BaCu₂Se₂ [I4/mmm], -1.5% biaxial strain parallel to (001), zero out-of-plane strain; PBE (remark: doubtful); orientationally averaged effective hole mass (harmonic average) 0.273 m₀
Cd₃S₂Se [P3m1], biaxially strained by -0.75% in the (0001) plane; PBE; orientationally averaged effective hole mass (harmonic average) 0.312 m₀; E_strained − E_unstrained 0.928 meV atom⁻¹; ⟨σ∥⟩ (tension positive) -0.647 GPa
KMgH3 [Pm-3m]; mBJ; orientationally averaged effective hole mass (harmonic average) 1.121 m₀
MgZn2SSe2 [I-4m2]; PBEsol; orientationally averaged effective hole mass (harmonic average) 0.348 m₀; VRH shear modulus G 23.08 GPa; Young's modulus (Voigt–Reuss–Hill average) 61.66 GPa; elastic stiffness coefficient c11 103.0 GPa; elastic stiffness coefficient c12 30.87 GPa
Sc₂InN₃ [I4/mmm], biaxially strained by -0.75% in the (001) plane; LDA (remark: doubtful); orientationally averaged effective hole mass (harmonic average) 0.467 m₀
K₂HgO₂ [I4/mmm]; PBE (remark: doubtful); orientationally averaged effective hole mass (harmonic average) 2.688 m₀
ordered In₀.₅Ga₀.₅N [R3̄m]; WC (remark: doubtful); orientationally averaged effective hole mass (harmonic average) 0.606 m₀
AlBAs₂ [P4̄m2], biaxially strained by +1% in the (001) plane; WC; orientationally averaged effective hole mass (harmonic average) 0.215 m₀
NaSbF6 [Fm-3m], +3% uniaxial strain along [111]; TPSS (remark: doubtful); orientationally averaged effective hole mass (harmonic average) 5.628 m₀
wurtzite ZnS [P63mc], -3% uniaxial strain along [0001], other dimensions held; PBE; orientationally averaged effective hole mass (harmonic average) 0.419 m₀; E_strained − E_unstrained 8.738 meV atom⁻¹; axial stress under uniaxial loading (tensile positive) -4.306 GPa; vs expt.: unstrained ZnS (P63mc): hole mass 0.49 m_e (in the basal plane, top)
InS, sheet, -1.6% uniaxial strain in its plane, at right angles to a shortest lattice vector; PBEsol+D3(BJ) (remark: doubtful); orientationally averaged effective hole mass (harmonic average) 3.487 m₀
wurtzite CdTe [P63mc]; SCAN; orientationally averaged effective hole mass (harmonic average) 0.215 m₀; vs expt.: CdTe (zincblende, F-43m): hole mass 0.75 m_e (300 K)
ordered In₀.₅GaAl₀.₅O₃ [R3]; LDA (remark: doubtful); orientationally averaged effective hole mass (harmonic average) 1.488 m₀
ordered In₀.₅Al₀.₅N [Pmc2₁]; r²SCAN+D3(BJ); orientationally averaged effective hole mass (harmonic average) 0.583 m₀
HfWO₅ [Pm]; PBEsol; orientationally averaged effective hole mass (harmonic average) 2.154 m₀
ordered Ge₁.₅Si₁.₅N₄ [Cc], biaxially strained by +0.75% in the (001) plane; PBE (remark: doubtful); orientationally averaged effective hole mass (harmonic average) 1.476 m₀
rhombohedral KNbO₃ [R3m], biaxially strained by -1.5% in the (0001) plane; PBE (remark: doubtful); orientationally averaged effective hole mass (harmonic average) 1.491 m₀
ordered Mg₀.₇₅Zn₀.₂₅O [Pm3̄m], biaxially strained by -2% in the (001) plane; PBEsol (remark: doubtful); orientationally averaged effective hole mass (harmonic average) 0.868 m₀
ordered Al₀.₅Ga₃.₅CO₄ [P1]; PBEsol (remark: doubtful); orientationally averaged effective hole mass (harmonic average) 0.986 m₀
CaCN₂ [R3̄m], +1.6% biaxial strain parallel to (0001), zero out-of-plane strain; GLLB-SC; orientationally averaged effective hole mass (harmonic average) 1.154 m₀
Cu₂O [Pn3̄m], P = 4 GPa; r²SCAN; orientationally averaged effective hole mass (harmonic average) 0.396 m₀; vs expt.: Cu2O (Pn-3m) at ambient pressure: hole mass 0.61 m_e
3C-SiC, ε_[110] = +1.2%, uniaxial; PBEsol; orientationally averaged effective hole mass (harmonic average) 0.490 m₀; E_strained − E_unstrained 1.841 meV atom⁻¹; axial stress under uniaxial loading (tensile positive) 5.282 GPa; vs expt.: unstrained SiC (3C, F-43m): hole mass 0.45 m_e
Al₃P₂As [Imm2]; LDA; orientationally averaged effective hole mass (harmonic average) 0.346 m₀; VRH shear modulus G 47.10 GPa; Young's modulus (Voigt–Reuss–Hill average) 119.0 GPa; Poisson's ratio (Hill) 0.263; theoretical Vickers hardness (Hv, empirical model) 7.111 GPa
wurtzite ZnO [P63mc], +3.6% biaxial strain in the (0001) plane, other dimensions held; LDA; orientationally averaged effective hole mass (harmonic average) 0.389 m₀; E_strained − E_unstrained 29.79 meV atom⁻¹; ⟨σ∥⟩ (tension positive) 11.22 GPa; vs expt.: unstrained ZnO (P63mc): hole mass 0.59 m_e (overall value)
TiAsCl [P3m1]; rev-vdW-DF2; orientationally averaged effective hole mass (harmonic average) 1.683 m₀
lithium formate monohydrate (LiCH₃O₃), -1.5% biaxial strain parallel to (001), zero out-of-plane strain; PBEsol+D3 (remark: doubtful); orientationally averaged effective hole mass (harmonic average) 4.849 m₀
Mg₂H₂GeO₅ [Imm2], +4.5% shear, axes [010] and [001]; PBEsol (remark: doubtful: the cell may not be fully relaxed); orientationally averaged effective hole mass (harmonic average) 5.744 m₀; E_strained − E_unstrained 0.962 meV atom⁻¹
K2PdC2 [P-3m1], +1.5% uniaxial strain along [0001]; GLLB-SC (remark: doubtful); orientationally averaged effective hole mass (harmonic average) 0.815 m₀
MgGeN₂ [R3̄m]; PBE+D3(BJ); orientationally averaged effective hole mass (harmonic average) 0.697 m₀
GaAlP2 [R3m]; PBE+D3(BJ); orientationally averaged effective hole mass (harmonic average) 0.261 m₀
cubic KTaO₃, biaxially strained by -2.4% in the (001) plane; r²SCAN (remark: doubtful); orientationally averaged effective hole mass (harmonic average) 1.430 m₀
NaInGeF₆ [F4̄3m]; PBE; orientationally averaged effective hole mass (harmonic average) 1.600 m₀